At the MPB, on r2SCAN with the gap of HSE06 level, MgAl₂GeN₄ [I4̄2m] shows a minimum waveguide pitch (two guides, λ = 1310 nm) of 1983 nm.
At the PBE+D3 level, YB₆ (yttrium boride) [Pm3̄m] shows an incompressibility of 179 GPa. In experiments on it, the bulk modulus is 165.9 GPa (cubic CaB6-type, 300 K, synchrotron X-ray diffraction in diamond anvil cell).
According to r2SCAN+rVV10, C₁₃H₈O₃S [C2/c] has an electron band mass of 2.90 m_0.
According to r2SCAN+U, double perovskite NiMnIn₂O₆ has an opposite-spin valence band edge below the VBM of 0.64 eV and a spin splitting between the conduction band edges of 0.48 eV.